Calculated properties

MoP (P-6m2), -1% uniaxial strain along [11-20] by PBEsol => average transverse strain 0.252 %
rock-salt LiCl (Fm-3m, #225) by HSE06@PBE => computed direct band gap 7.880 eV; vs experiment: band gap 9.4 eV
monoclinic AgCrP2Se6 (C2, #5) by r2SCAN+rVV10 => heat of formation -0.4 eV/atom
zinc-blende GaSb (F-43m) by PBEsol => Vickers hardness HV from an empirical formula 4.682 GPa, longitudinal wave velocity of the polycrystalline aggregate 4.078 km s⁻¹, aggregate shear-wave velocity VS 2.357 km s⁻¹, Debye temperature ΘD from the average sound velocity 255.1 K; vs experiment: Knoop hardness 4.4 GPa, longitudinal speed of sound 4.26 km/s (298 K), transverse speed of sound 2.52 km/s, Debye temperature 265 K
tetragonal GaAlAs2 (P-4m2, #115), in the unit cell of GaAlP2 by PBEsol => lowest zone-center optical phonon frequency (negative if imaginary) 53.61 1/cm
hcp Ru, under an applied pressure of 4.5 GPa by LDA => DOS within ~0.2 eV of EF 0.727 states/eV per atom, mean carrier speed at the Fermi energy 7.308 10⁵ m/s, G_VRH 229.0 GPa, VRH-averaged elastic modulus E 575.5 GPa, elastic stiffness c11 691.4 GPa, elastic stiffness c12 243.6 GPa; vs experiment: Ru (P63/mmc) at ambient pressure: Young's modulus 430 GPa; Ru (hcp, P63/mmc) at ambient pressure: shear modulus 173 GPa, C11 562.6 GPa, C12 188 GPa (300 K)
cubic MnO2 (Fd-3m, #227), double counting: following, kelvin: 600 by PBEsol+DMFT at 600 K => minimum of the magnetic-ion character at the VBM and at the CBM (DMFT, 0 if gapless or if the gap is set by a wide band) 57 %, average long-lived magnetic moment of the Mn atoms from DMFT 2.9 μ_B
orthorhombic Rb2TaF7 (Pmmn, #59) by r2SCAN => D_calc 4.42 g/cm^3, energy relative to competing phases -36 meV atom⁻¹, cohesive energy (E_coh) 5.02 eV/atom
beta-Ni3Sb (Fm-3m) by r2SCAN => D_calc 9.81 g/cm^3, energy relative to competing phases 68 meV atom⁻¹, cohesive energy (E_coh) 4.19 eV/atom, total density of states (TDOS) at EF 0.61 per eV per atom
Zr2Ir (I4/mcm) by LDA => atomic volume 19 Å3/atom
hexagonal Mo2MnBe3 (P63/mmc, #194) by r2SCAN => largest atomic magnetic moment 2.97 μ_B, net magnetization 0.00 T, Fermi-level spin polarization magnitude 0.0 %, E(lowest non-FM order) − E(FM) -41 meV per magnetic atom
monoclinic Fe(HF2)F2 (Cc, #9) by r2SCAN+U => energy relative to competing phases 49 meV atom⁻¹
tetragonal ZrNb6Zn (P4mm, #99) by r2SCAN => atomic volume 18 Å3/atom
Mg3Au (Pm-3m) by r2SCAN => total magnetic moment per atom 0.0 μ_B/atom
B1 PbTe, +1.5% biaxial strain in (001), no Poisson relaxation by PBEsol0 => computed Eg 1.6 eV; vs experiment: unstrained PbTe (rock salt, Fm-3m): band gap 0.19 eV (4 K, earlier experiment)
hexagonal Cs4KAgAs2 (P63/mmc, #194) by r2SCAN+rVV10 => heat of formation -0.4 eV/atom
orthorhombic LiH2AsO4 (Fdd2, #43) by r2SCAN+rVV10, an upper bound => potential well depth ΔE of the polar state 5.3 meV atom⁻¹, polarization switching barrier 5.3 meV atom⁻¹
trigonal Sc3BN (P3m1, #156) by r2SCAN => heat of formation -0.9 eV/atom
monoclinic Tl2FeSe2 (C2/m, #12) by r2SCAN+rVV10 => largest atomic magnetic moment 3.28 μ_B, net magnetization 0.00 T, E(lowest non-FM order) − E(FM) -19 meV per magnetic atom
tetragonal GaAl2As2Sb (I-4m2, #119) by PBEsol => mh* (harmonic average over directions) 0.153 m_0, G_VRH 35.54 GPa, VRH-averaged elastic modulus E 89.90 GPa, elastic stiffness c11 118.2 GPa, elastic stiffness c12 25.26 GPa
hexagonal Th3Si4H2 (P-62m, #189) by r2SCAN => D_calc 7.59 g/cm^3, energy relative to competing phases -13 meV atom⁻¹, cohesive energy (E_coh) 5.26 eV/atom, total density of states (TDOS) at EF 0.04 per eV per atom
Sr4NiCo2O9 (Cm) by r2SCAN => heat of formation -2.2 eV/atom
fcc Cu, (001)-plane biaxial strain: +0.8% by PBEsol => DOS within ~0.2 eV of EF 0.299 states/eV per atom, mean carrier speed at the Fermi energy 10.86 10⁵ m/s, free-carrier plasma energy averaged over all directions 9.072 eV, ab-plane unscreened plasma frequency 9.080 eV, ħω_p,c 9.057 eV, orientation-averaged ρλ product 6.539 10⁻¹⁶ Ω m²; vs experiment: unstrained Cu (Fm-3m): plasma energy 9.3 eV (bulk, Drude parameter), plasma energy 8.76 eV (Drude fit to optical data)
In2GaP3 (I-4m2) by PET-OMAD-S (machine-learned potential) (remark: without LO-TO splitting) => maximum zone-center phonon frequency (no LO-TO splitting) 335 1/cm
zircon-type TmVO4 by r2SCAN => D_calc 6.15 g/cm^3, energy relative to competing phases -151 meV atom⁻¹
ZnThTeO6 (Pna21) by HSE06 => atomic volume 13 Å3/atom
tetragonal KCo2S2 (I4/mmm, #139), double counting: fixed, kelvin: 600 by PBEsol+DMFT at 600 K with a fixed double counting => minimum of the magnetic-ion character at the VBM and at the CBM (DMFT, 0 if gapless or if the gap is set by a wide band) 0.0 %
CuAl2-type AgIn2 by r2SCAN => lowest zone-center optical phonon frequency (negative if imaginary) 45.68 1/cm, ρab (phonon-limited, 300 K) 13.07 μΩ·cm, c-axis electron-phonon resistivity at room temperature 15.41 μΩ·cm, electron-phonon mass enhancement parameter λ 0.827, electronic mean free path at room temperature 7.536 nm
orthorhombic ZnGeClF3 (Pnma, #62) by r2SCAN+D4 => computed smallest direct gap 4.90 eV
cubic LiRh2As (Fm-3m, #225) by r2SCAN => atomic volume 13 Å3/atom
orthorhombic MgCl2 (Pnma, #62) by PBE => D_calc 2.25 g/cm^3, energy relative to competing phases 22 meV atom⁻¹, cohesive energy (E_coh) 3.34 eV/atom; vs experiment: MgCl2 (R-3m): density 2.316 g/cm³ (293 K), cohesive energy 247 kcal/mol
cubic Hg2S (Pn-3m, #224) by PBEsol (remark: doubtful) => DOS within ~0.2 eV of EF 0.697 states/eV per atom